Simulation summary

crystal, symmetry, system, experiment, method, remark, result
potassium holmium molybdenum oxide (KHoMo2O8), #60, -, -, r2SCAN, -, "rms vibrational amplitude of K in the a direction at 298 K 0.169 Å; root mean square displacement (RMSD) of K along the crystallographic b axis at 298 K 0.131 Å; root mean square atomic displacement (K, ∥ c, 298 K) 0.133 Å; rms vibrational amplitude of Ho in the a direction at 298 K 0.082 Å; root mean square displacement (RMSD) of Ho along the crystallographic b axis at 298 K 0.100 Å; root mean square atomic displacement (Ho, ∥ c, 298 K) 0.086 Å"
V2WMn, F-43m, -, -, r2SCAN, -, Fermi-level DOS including spin-orbit effects 0.60 per eV per atom; atomization energy per atom with SOC 5.05 eV atom⁻¹
scandium hafnium platinum germanide (Sc2HfPt3Ge3), #38, -, -, r2SCAN, -, mean net atomic charge of Sc from Bader analysis 1.61 e; mean net atomic charge of Hf from Bader analysis 1.69 e; mean net atomic charge of Pt from Bader analysis -1.21 e; mean net atomic charge of Ge from Bader analysis -0.43 e
zirconium aluminum selenide (ZrAlSe), #129, -, -, SevenNet-0 (machine-learned potential), -, lowest zone-center optical phonon frequency (negative if imaginary) 75.51 1/cm
Sr2GeSe4, Ama2, -, band gap 2.0 eV (optical), HSE06, -, "computed direct gap E_g,dir 2.780 eV"
yttrium iron aluminum carbide (YFe2AlC), #63, -, -, r2SCAN, -, ρλ figure of merit along the worst transport axis 70.9 ×10⁻¹⁶ Ω m²
Be2InO2(PO4), #15, -, -, r2SCAN, -, electron effective mass m_e* at 12° from c 0.54 mₑ; m_e*[010] 0.63 mₑ; electron mass in a direction 12° away from the perpendicular to the b–c plane 0.76 mₑ
Li(H2SeO3)(HSeO3), #7, hole-type charge carriers, -, HSE06 with spin–orbit coupling, -, maximum power factor per unit relaxation time (PF/τ) at 300 K 8.4 ×10¹⁰ W/(m K² s); maximum power factor per unit relaxation time (PF/τ) at 600 K 13 ×10¹⁰ W/(m K² s); maximum power factor per unit relaxation time (PF/τ) at 900 K 13 ×10¹⁰ W/(m K² s)
amorphous (Al2O3)0.754(HfO2)0.123(SiO2)0.123, -, -, -, r2SCAN+rVV10, a learned potential made the glass; this method failed its lab check; its conductivities tend to be low, AF thermal conductivity at 600 K 1.68 W m-1 K-1
cubic BAs, F-43m, -, "C44 149 GPa (cubic, single crystal, 298 K)", r2SCAN+D4, -, elastic constant C33 294 GPa; elastic constant C44 160 GPa; elastic constant C66 160 GPa
intermetallic Ag5Au, #65, -, -, r2SCAN, -, mean atomic volume 17.3 A^3/atom
rubidium yttrium magnesium telluride (RbYMgTe3), #11, -, -, r2SCAN+rVV10, -, energy above the convex hull 24 meV atom⁻¹; cohesive energy (E_coh) 3.84 eV atom⁻¹; ρ_calc 4.38 g/cm³; formation energy per atom including spin-orbit coupling -1.417 eV atom⁻¹
CsTi2OSe2, #123, -, -, r2SCAN, -, ρ_calc 4.97 g/cm³; energy relative to the most stable decomposition products -40 meV atom⁻¹; cohesive energy (E_coh) 4.95 eV atom⁻¹; electronic DOS g(E_F) 0.23 per eV per atom
LaInGeS4, #4, "Al_{Ge} defect, in the growth that favours it most", -, r2SCAN+rVV10 with HSE06 band edges, -, formation energy at the VBM for charge state +1 0.31 eV; formation energy at the VBM for charge state 0 0.58 eV; formation energy at the VBM for charge state -1 1.19 eV
calcium bismuth gallium oxide (CaBiGa2O6), #146, -, -, r2SCAN, -, m*_DOS (electrons) 0.67 mₑ; effective density of states for electrons at T = 300 K 1.4e+19 per cm³; energy of the next same-spin conduction band above the lowest conduction band 3.96 eV; hole effective mass m_p* 6.7 mₑ; hole density-of-states effective mass 20 mₑ; N_V (300 K) 2.2e+21 per cm³
TiAl2/ZnTe(110) contact, -, -, -, r2SCAN, -, interfacial energy 1.19 J/m²
cubic GaN(110)/SiC2N4(110), -, -, -, r2SCAN+rVV10, -, ideal work of separation (W_sep) 0.29 J/m²; d_min (film–substrate) 2.02 Å; potential step due to the interface dipole -0.31 eV
calcium yttrium gallium nitride (CaY2GaN), #123, -, -, r2SCAN, -, mean atomic volume 21.5 A^3/atom
intermetallic Ba4Pt3Zn, #25, -, -, r2SCAN, -, unscreened plasma energy of the conduction electrons 2.84 eV; minimum Drude plasma frequency over polarization directions 2.05 eV; lowest plasmon energy ħω_pl 6.61 eV; solar absorptivity of the opaque material 55 %; daylight transmittance of a 10 nm film 34 %; width of the hyperbolic frequency range 0.00 eV
HgInPSe, #160, -, -, r2SCAN+rVV10, -, formation energy from the elements -0.31 eV atom⁻¹
ordered K1.5Na0.5Te, #72, -, -, r2SCAN+rVV10, -, electric field gradient V_zz at Na -0.38 ×10²¹ V/m²; (V_xx − V_yy)/V_zz at the Na site 0.81; magnitude of the Na quadrupole coupling constant 0.964 MHz; highest pure quadrupole resonance frequency of sodium 0.532 MHz; electric field gradient V_zz at Te 6.28 ×10²¹ V/m²; (V_xx − V_yy)/V_zz at the Te site 0.62
yttrium aluminum boride (YAlB4), #55, -, -, r2SCAN, -, Re(ε) at 633 nm 0.00; dielectric loss factor ε″ at 633 nm wavelength 9.9
lithium rhodium hafnium oxide (Li4RhHfO6), #5, -, -, r2SCAN shifted to the HSE06 gap, -, computed blueshift of the absorption onset from the bandgap 0.05 eV; lowest photon energy with direct absorption coefficient α_dir ≥ 10 μm⁻¹ 1.86 eV; absorption coefficient at 589 nm from direct transitions 30 per μm; ideal PCE at 0.5 μm absorber thickness (direct transitions only) 18.8 %
mercury manganese chloride (HgMn5Cl12), #12, -, -, r2SCAN+U+rVV10, -, mean Bader basin volume V_Bader of Hg 19.3 Å3; mean Bader basin volume V_Bader of Mn 11.3 Å3; mean Bader basin volume V_Bader of Cl 28.5 Å3